DFT results

## FeH₂C₈O₈F₁₂ (P1̄)
HSE results
calculated VBM–CBM gap: 3.91 eV

## As₄GeHg₂Si (I4̄)
HSE results
calculated VBM–CBM gap: 0.10 eV

## PtSe₄Sn (C2/m), at 300 K
r2SCAN+rVV10 results
median vg (heat carriers, highest-κ direction): 2.1 km/s
median relaxation time τ of the heat carriers in the direction of maximum thermal conductivity: 29 ps

## CaHfN₂ (R3̄m)
phonons at Γ and the response to a field (r2SCAN) results
low-frequency dielectric constant used as input to AMSET: 62.9
effective polar phonon energy: 72 meV

## BiNiTe (P3m1)
r2SCAN+rVV10 results
energy width ΔE of the hyperbolic window: 0.00 eV
average interband ε₂ between 800 and 2500 nm: 29

## Pb2Zn2S3Se (P3m1)
WC results
hole eff. mass (directional harmonic avg.): 0.596 m_e

## beta-CoO₄S, at 600 K
r2SCAN+U results
lattice heat conductivity: 1.7 W m-1 K-1
isotopically pure lattice thermal conductivity: 1.7 W m-1 K-1
lattice contribution to the thermal conductivity with 100 nm grains: 1.6 W m-1 K-1
thermal diffusivity due to phonons: 0.55 mm²/s
CV per unit volume: 3.11 MJ/(m³ K)
heat-capacity-weighted anharmonic linewidth (% of frequency): 6.0

## Mo4WRu3 (P4/mmm)
GGA-PBEsol results
remark: doubtful: the cell is unstable against strain in DFT
second-order elastic constant C11: 253.7 GPa
second-order elastic constant C12: 399.4 GPa
second-order elastic constant C13: 220.2 GPa
second-order elastic constant C33: 428.8 GPa
second-order elastic constant C44: 118.0 GPa

## Fe₂O₉SnSr₃ (P3̄m1)
r2SCAN+U results
ε2 at 3 eV excluding the intraband (Drude) term: 4.9
ε2 at 5 eV excluding the intraband (Drude) term: 0.86

## CuAl2-type FeGe₂, j: 0.41, double counting: fixed, bands: pbesol, kelvin: 600
PBEsol+DMFT at 600 K with J = 0.41 eV and a fixed double counting, paramagnetic results
charge gap of the paramagnetic DMFT solution: 0.0 eV
DMFT mass renormalization: 1.76
Sommerfeld constant per formula unit calculated within DMFT: 21.9 mJ/(mol K²)
max. long-lived local moment mz (DMFT, PM phase): 0.56 μB
largest unscreened (instantaneous) local moment along one axis within DMFT: 1.65 μB
experiment: FeGe2 (I4/mcm): band gap 0 eV (metallic, no gap)

## Si₁₋ₓGeₓ (x = 0.875)/GaP₁₋ₓSbₓ (x = 0.5) interface on a (110) GaAs substrate
HSE06 + spin-orbit coupling results
remark: this method failed a lab check: barrier for electrons
conduction band discontinuity ΔEc (positive if higher in GaP₀.₅Sb₀.₅): 0.180 eV

## Hg4SSeTe2 (P3m1)
r²SCAN results
remark: without LO-TO splitting
ω_max(Γ): 236 1/cm